Cr3CoMg2S8 (R-3m) by DFT-HSE06 → calculated E_g^dir 2.26 eV
CuLu2O4 (I4/mmm) by r2SCAN+U → calculated E_g^dir 1.57 eV
TiSe2O6 (P2_1/c) by DFT-HSE06 → calculated E_g^dir 4.03 eV
Ca3Ti2Si3O12 (Ia-3d) by DFT-HSE06 → calculated E_g^dir 3.12 eV
AgCs4Br3 (Cmmm) by DFT-HSE06 → calculated E_g^dir 2.73 eV, calculated E_g^SOC 2.60 eV
Ti8Hf3GdO23Cl (P1) by DFT-HSE06 → calculated E_g^dir 4.85 eV
SnK2S3 (P-1) by r2SCAN+rVV10 → calculated E_g^dir 2.74 eV
YLaNa2Te4 (P2/m) by DFT-HSE06 → calculated E_g^dir 1.92 eV, calculated E_g^SOC 1.62 eV, calculated direct gap E_g,dir with spin-orbit coupling included 1.63 eV
A-type La2O3 by DFT-HSE06 → calculated E_g^dir 5.40 eV, calculated E_g^SOC 5.26 eV, theoretical density 6.62 g/cm3, energy relative to the most stable decomposition products 19 meV atom⁻¹; vs experiment: band gap 5.4 eV (single crystal, optical absorption edge), density 6.58 g/cm³; La2O3 (C-form, Ia-3): optical gap 5.6 eV (film, onset of strong absorption, UV absorption edge)
AsPO5 (P2_12_12_1) by DFT-HSE06 → calculated E_g^dir 4.56 eV, calculated E_g^SOC 4.53 eV
TaCs2I6 (Fm-3m) by DFT-HSE06 → calculated E_g^dir 1.25 eV
SnSrNa2Se4 (I-42m) by HSE06+D3 → calculated E_g^dir 2.99 eV, calculated E_g^SOC 2.85 eV, theoretical density 4.36 g/cm3, energy relative to the most stable decomposition products 58 meV atom⁻¹